Calculated properties

[DFT (r2SCAN)] LaNbRu₂ (P4/mmm, tetragonal): volume = 19 Å³ per atom
[DFT (r2SCAN)] Ba₂Pt₆GeAs (R-3m, rhombohedral): volume = 22 Å³ per atom
[HSE12] CaFePtSi₂ (I-4m2, tetragonal): volume = 16 Å³ per atom
[DFT (r2SCAN)] IrGaSn (I4/mmm, tetragonal): volume = 19 Å³ per atom
[DFT (LDA)] scandium orthoaluminate (P2₁/m, monoclinic): volume = 11 Å³ per atom [measured: ScAlO3 (Pnma): volume = 9.30 Å³/atom (283 K, diffraction)]
[DFT (r2SCAN)] Ta8SbSe (P42/mmc): volume = 18 Å³ per atom
[PET-OMAD-S (machine-learned potential)] Ni₂AgSn (Ama2, orthorhombic), external pressure of 4 GPa: volume = 14 Å³ per atom
[PET-MAD-S 1.6 (machine-learned potential)] Rb₃RhH₆ (Fm-3m, cubic), external pressure of 3 GPa: volume = 15 Å³ per atom
[DFT (r2SCAN)] Na₂TlBiI₄Br₂ (P1, triclinic): volume = 40 Å³ per atom
[DFT-PBEsol] AgZnHgI₅ (P1, triclinic): volume = 40 Å³ per atom
[MS-PBEl] chalcopyrite CdGeP2 (I-42d): volume = 23 Å³ per atom [measured: volume = 22.15 Å³/atom (diffraction)]
[AM05] Zr₂RuZn (P4/mmm, tetragonal): volume = 17 Å³ per atom